{"compound": "hexagonal rhenium diboride", "space_group": "P63/mmc", "method": "r²SCAN+D4", "isotropic shear modulus [GPa]": 296, "isotropic Young's modulus [GPa]": 697, "isotropic Poisson's ratio": 0.177, "elastic constant C11 [GPa]": 684, "elastic constant C12 [GPa]": 163, "elastic constant C13 [GPa]": 127, "measured": "shear modulus 273 GPa (hexagonal ReB2 type, 295 K, resonant ultrasound spectroscopy), Young's modulus 712 GPa, Poisson's ratio 0.163 (polycrystal, 300 K, resonant ultrasound spectroscopy), C11 674 GPa (hexagonal ReB2 type, 295 K, resonant ultrasound spectroscopy), C12 192 GPa (hexagonal ReB2 type, 295 K, resonant ultrasound spectroscopy), C13 185 GPa (295 K, resonant ultrasound spectroscopy)"}
{"compound": "tetragonal Ir2NiYB", "space_group": "P4/mmm", "method": "r²SCAN", "remark": "metallic, and in good metals electrons carry most of the heat", "bulk over shear modulus": 2.38, "longitudinal sound speed [km/s]": 5.05, "transverse sound speed [km/s]": 2.62, "mean sound speed [km/s]": 2.94, "Debye temperature [K]": 361, "minimum lattice thermal conductivity [W/(m K)]": 0.98}
{"compound": "1L PdSe2 contacted by Pb(111)", "method": "r²SCAN+rVV10 with HSE06 band edges", "remark": "this method failed a lab check: a barrier's change between two contacts, against spectra", "electron barrier [eV]": 0.681, "hole barrier [eV]": 1.564}
{"compound": "Zr2ZnSi", "space_group": "Amm2", "method": "r²SCAN", "plasma frequency [eV]": 3.88, "rms Fermi velocity [×10⁵ m/s]": 4.37, "resistivity times mean free path [×10⁻¹⁶ Ω m²]": 14.4, "lowest plasma frequency [eV]": 3.16, "highest plasma frequency [eV]": 4.91, "resistivity times mean free path along best axis [×10⁻¹⁶ Ω m²]": 8.66}
{"compound": "rhombohedral Ba2PCl(0001) with a C49 ZrSi2(021) overlayer", "method": "r²SCAN+rVV10", "shortest distance across [Å]": 2.27, "interface dipole [eV]": 1.02}
{"compound": "monoclinic C6H8Cl2N2Pt", "space_group": "P2/c", "method": "r²SCAN+rVV10", "electrons per atom (filled shells, C 2p)": 2.6, "band centre from the valence band top (filled shells, C 2p) [eV]": -5.88, "electrons per atom (filled shells, Cl 3p)": 5.5, "band centre from the valence band top (filled shells, Cl 3p) [eV]": -3.77}
{"compound": "monoclinic C4H14F4N2Si", "space_group": "P21/c", "method": "r²SCAN+rVV10", "volume [Å³ per atom]": 7.8, "measured": "volume 8.40 Å³/atom (150 K, diffraction)"}
{"compound": "monoclinic Ba2B4Se13", "space_group": "P21/c", "system": "fluorine on the selenium site, Wyckoff position 4e at (0.46, 0.23, 0.94)", "method": "r²SCAN with HSE06 band edges", "unpaired electrons (charge +1)": 0.00, "unpaired electrons (charge 0)": 1, "unpaired electrons (charge -1)": 0.00}